Calculations on Sr2SiO4 (Fddd) with r²SCAN+SOC yield a valence spin splitting of 0.00 meV, a valence spin splitting coefficient α of 0.00 eV Å, a conduction spin splitting of 0.00 meV and a conduction spin splitting coefficient α of 0.00 eV Å.
With r²SCAN, we obtain for Sr2CaRh4Sn3 (No. 115) a quadrupole coupling size (Ca) of 3.31 MHz and a highest NQR line (Ca) of 0.710 MHz.
With SevenNet-0 (machine-learned potential), we obtain for Mo3Co3Cu (No. 160) (8 GPa) a volume of 12.9 Å³ per atom.
With r²SCAN+rVV10 with HSE06 band edges, we obtain for monolayer PtTe2 on ZrC(100) (remark: this method failed a lab check: a barrier's change between two contacts, against spectra) an electron barrier of 0.436 eV and a hole barrier of 0.215 eV.
Calculations on Cs2SnI6 (Fm-3m) with r²SCAN+rVV10 yield an elastic constant (C11) of 20.0 GPa, an elastic constant (C12) of 11.1 GPa and an elastic constant (C44) of 10.3 GPa.
With r²SCAN+rVV10, we obtain for K2LiInBi2 (No. 72) a nearest neighbours (In–Bi) of 2.99 Å, a nearest neighbours (Li–Bi) of 3.01 Å and a nearest neighbours (K–Bi) of 3.60 Å.
With r²SCAN, we obtain for ordered ZnSe0.8S0.2 (No. 160) (remark: signs depend on the cell's orientation) a piezoelectric stress coefficient (e15) of 0.01 C/m², a piezoelectric stress coefficient (e22) of 0.01 C/m², a piezoelectric stress coefficient (e31) of 0.01 C/m² and a piezoelectric stress coefficient (e33) of -0.04 C/m².
Measurements on unstrained CaF2 (Fm-3m) find a volume of 13.59 Å³/atom (diffraction). Calculations on fluorite calcium difluoride (-1% [110] uniaxial strain) with r²SCAN yield a volume of 13.4 Å³ per atom.
Calculations on NiPdGa (Pnma) with r²SCAN yield a bulk modulus of 172 GPa.
Calculations on Sc4Ir2Pt (R-3m) with r²SCAN yield a resistivity times mean free path along worst axis of 15.1 ×10⁻¹⁶ Ω m².
Calculations on Rb2KMnF6 (I4/m) with r²SCAN+SOC yield a magnetic anisotropy constant of 0.69 MJ/m³, a magnetic anisotropy energy of 0.74 meV per magnetic atom, a magnetic anisotropy field of 6.4 T, a magnetic hardness parameter of 3.45, a bound on the energy product of 14 kJ/m³ and a spin magnetisation of 0.27 T.
Calculations on K2YInCl6 (R3) with r²SCAN+rVV10 yield a distance to the next valence band of 1.76 eV.
Calculations on Ti3WMo2B4 (No. 38) with r²SCAN yield an interband ε2 (3 eV) of 18 and an interband ε2 (5 eV) of 13.
Measurements on BN (cubic, F-43m) find a surface electron affinity of -0.3 eV. Calculations on the (0001) surface of BN (boron nitride) (No. 194) (BN termination above BN, from the bulk band edges) with r²SCAN+rVV10 yield a surface electron affinity of 1.71 eV.
With r²SCAN, we obtain for K2Ca2(CO3)3 (R3) a bulk modulus of 50 GPa.
Calculations on an O monovacancy (V_O) in Al4TiO8 (No. 12) (4i site at (0.36, 0, 0.54), under the growth conditions most favorable for the defect) with r²SCAN with HSE06 band edges (remark: further charges may be stable) yield a formation energy with Fermi level in mid gap of -1.24 eV.
Calculations on Sr3Mo2N6 (No. 44) (temperature: 600 K) with r²SCAN yield a lattice thermal conductivity of 3.3 W/(m K), an isotopically pure lattice thermal conductivity of 3.3 W/(m K), a lattice thermal conductivity in 100 nm grains of 2.7 W/(m K), a lattice thermal diffusivity of 1.4 mm²/s, an isochoric heat capacity of 2.40 MJ/(m³ K) and a heat capacity weighted anharmonic linewidth percent of frequency of 4.1.
With r²SCAN, we obtain for CaTiIr2 (No. 123) a mean Bader charge (Ca) of 1.28 e, a mean Bader charge (Ti) of 1.61 e and a mean Bader charge (Ir) of -1.45 e.
With HSE, we obtain for AgPbTeF (P4/nmm) (at 1.5 GPa) a calculated band gap of 1.46 eV.
Calculations on Ru2WO6 (No. 113) (spin-restricted) with r²SCAN yield a calculated band gap of 0.00 eV.
With HSE, we obtain for Mg5CrSe6 (No. 12) a calculated band gap of 1.71 eV.
Calculations on a pair made of a Ca-on-Zr substitution and a Mg-on-Zr substitution (Ca_Zr–Mg_Zr) in monoclinic zirconium(IV) oxide with r²SCAN (remark: the host may rearrange around Ca_Zr–Mg_Zr(-1)) yield a binding energy (positive if they attract) (Ca_Zr(-1) + Mg_Zr(0) → Ca_Zr–Mg_Zr(-1)) of 1.18 eV.
Calculations on ordered Rb0.8K0.2At (No. 71) with r²SCAN+rVV10 yield an energy above hull of 2 meV/atom, a density of 4.66 g/cm³ and a formation energy with spin-orbit coupling of -1.394 eV/atom.
With SCAN, we obtain for Zr5Cu3 (No. 123) a density of states within about 0.2 eV of the Fermi level of 0.806 states/eV per atom.
Calculations on ZrNF (zirconium nitride fluoride) (No. 166) with r²SCAN yield an energy above hull of 40 meV/atom, a cohesive energy of 6.58 eV/atom and a density of 5.83 g/cm³.
With r²SCAN+rVV10, we obtain for Pmc21 InGaN2(100) [wurtzite (11-20)] on P63/mmc CuAlO2(10-10) a work of separation of 0.82 J/m², a shortest distance across of 1.81 Å and an interface dipole of 0.62 eV.
Calculations on Ba3Bi2O6 (No. 139) with r²SCAN yield an electron Frohlich coupling of 2.39, an electron polaron binding of 119 meV, an electron polaron mass of 1.1 m_e, a hole Frohlich coupling of 1.59, a hole polaron binding of 78 meV and a hole polaron mass of 0.40 m_e.
Calculations on the (101) surface of Th5PSe4 (C2/m) with r²SCAN yield a work function of 2.61 eV.
In experiments on Sr2NiTeO6 (C2/m), the band gap is 3.71 eV (powder, 298 K, diffuse reflectance) and the optical gap is 3.71 eV (from a Tauc plot for direct transitions, at 298 K, by diffuse reflectance, on a powder). Calculations on monoclinic double perovskite Sr2NiTeO6 with HSE yield a calculated least direct gap of 3.82 eV and a calculated band gap with spin-orbit coupling of 3.82 eV.
With r²SCAN, we obtain for HfF4 (hafnium fluoride) (No. 15) (temperature: 300 K) a median free path (heat carriers) of 35 nm, a median speed (heat carriers) of 3.2 km/s and a median lifetime (heat carriers) of 8.9 ps.
Calculations on Hf2Mn2In (No. 65) with r²SCAN yield a volume of 19.0 Å³ per atom.
With r²SCAN, we obtain for In substituting for Ga in La3Ga4Cl (I4/mcm) (1 in 16) a substitution energy of 0.29 eV.